Calculated properties

compound, space group, system, functional, volume per atom [A^3/atom], experiment
SnIF, P4/nmm, -, DFT (r2SCAN), 26.7, -
CrRu, Pm-3m, -, DFT (r2SCAN), 13.4, -
ZrTiNi2Sn2 intermetallic, P-4m2, -, DFT-PBEsol, 17.8, -
beta-cristobalite SiO2, I-42d, -4.5% (110) biaxial strain, optB88-vdW, 13.3, "unstrained SiO2 (P3221): volume 12.56 Å³/atom (298 K, diffraction)"